Calculations on rhodium on the strontium site (RhSr) in Sr₂RhSbO₆ in P2₁/c with r2SCAN with HSE06 band edges yield a transition level above valence band (+1/0) of 1.33 eV and a transition level below conduction band (+1/0) of 0.70 eV.

With PBEsol, we obtain for ScAl₅N₆ in P-4m2 (-0.8% (110) biaxial strain) a lowest optical phonon at the zone centre (negative if imaginary) of 121.4 cm⁻¹, a mean lattice thermal conductivity at 300 K of 104.5 W/(m K), a lattice thermal conductivity across the c axis at 300 K of 133.9 W/(m K), a lattice thermal conductivity along the c axis at 300 K of 45.71 W/(m K) and a mean lattice thermal conductivity at 300 K with a single isotope of each element of 104.6 W/(m K).

Calculations on TlBaSeBr in R-3m with r2SCAN+rVV10 shifted to the HSE06 gap yield a calculated onset above band gap of 0.17 eV, an onset of direct absorption at 10 per μm of 2.92 eV, a direct absorption at 589 nm of 0.00 per μm and an efficiency of an ideal solar cell 0.5 μm thick by direct absorption of 8.3 %.

With r2SCAN, we obtain for HfNiRuAl in F-43m a site moments (Ni) of 0.35 μB and a site moments (Ru) of 0.17 μB.

With r2SCAN, we obtain for Sr2TbCu2GaO7 in Ima2 an elastic constant (C44) of 70.5 GPa, an elastic constant (C55) of 51.1 GPa and an elastic constant (C66) of 54.6 GPa.

With r2SCAN, we obtain for Ni₄BiSb₁₂ in Im-3 a field gradient's asymmetry (Sb) of 0.91, a quadrupole coupling size (Sb) of 147 MHz and a highest NQR line (Sb) of 39.5 MHz.

Calculations on CuVP₂S₆ in P1 with r2SCAN+rVV10 yield a bulk modulus of 36 GPa.

Calculations on Pt2Mo-type VNi2 in Immm with BEEF-vdW yield a volume of 12 Å³ per atom. As measured, it has a volume of 11.57 Å³/atom (diffraction).

With r2SCAN+rVV10, we obtain for Sn₃Bi₂Sb₆ in R-3m a bulk modulus of 40 GPa.

Calculations on GdMnCl6 in C2 with r2SCAN+U+rVV10 yield a mean Bader basin volume (Gd) of 16.2 Å³, a mean Bader basin volume (Mn) of 9.5 Å³ and a mean Bader basin volume (Cl) of 30.7 Å³.

With r2SCAN, we obtain for IrBi2 in Pa-3 a net moment of 0.0 μB per atom.

Calculations on Li3Ni2OsO6 in C2/m with r2SCAN+U yield a bulk modulus of 124 GPa.

With r2SCAN+rVV10, we obtain for C₁₁H₁₈N₄O₂S₂ in P-1 an electron mass (at 10° from the normal to the ac plane) of 6.7 m_e and an electron mass (at 7° from a) of 21 m_e.

With r2SCAN+rVV10, we obtain for Sr₆Sb₂AsS in P2₁/c a net moment of 0.1 μB per atom.

Calculations on CoMn₅O₁₂ in C2/m with r2SCAN+U+rVV10 yield a mean phonon frequency (Co) of 341 cm-1, a mean phonon frequency (Mn) of 338 cm-1 and a mean phonon frequency (O) of 503 cm-1.

Calculations on CaMg₅S₆ in C2/m (calculated at 600 K) with r2SCAN yield a median free path (heat carriers) of 11 nm, a median speed (heat carriers) of 4.0 km/s and a median lifetime (heat carriers) of 2.3 ps.

With r2SCAN+rVV10, we obtain for Tl₃CeBi₂Se₆ in C2/m a magnetisation of 0.032 T.

Calculations on V4WRh in C2/m with r2SCAN yield a nearest neighbours (V–V) of 2.57 Å, a nearest neighbours (V–W) of 2.61 Å and a nearest neighbours (V–Rh) of 2.62 Å.

With r2SCAN+rVV10, we obtain for NbFeGe in P-62m a calculated band gap of 0.0 eV.

Calculations on LaPt₃Si in I4mm with r2SCAN yield a plasma frequency of 3.59 eV, a rms Fermi velocity of 4.05 ×10⁵ m/s, a resistivity times mean free path of 16.5 ×10⁻¹⁶ Ω m², a lowest plasma frequency of 3.26 eV, a highest plasma frequency of 4.16 eV and a resistivity times mean free path along best axis of 12.8 ×10⁻¹⁶ Ω m².

Calculations on MnRhAs₂ in Pmc2₁ with r2SCAN yield an electrons per atom (filled shells, Mn 3d) of 5.6, a band centre from the Fermi level (filled shells, Mn 3d) of -3.15 eV, an electrons per atom (filled shells, Rh 4d) of 8.3, a band centre from the Fermi level (filled shells, Rh 4d) of -3.12 eV, an electrons per atom (filled shells, As 4s) of 1.7 and a band centre from the Fermi level (filled shells, As 4s) of -11.92 eV.

With r2SCAN, we obtain for Y₂Zn₂Ga in Cmmm a resistivity times mean free path along worst axis of 19.1 ×10⁻¹⁶ Ω m².

Calculations on Gd2SiCl2 in P-3m1 with r2SCAN+rVV10 yield a calculated layer band gap of 0.23 eV.

With r2SCAN+rVV10, we obtain for Y2FeCo in R3m an energy of formation of 0.0 eV per atom.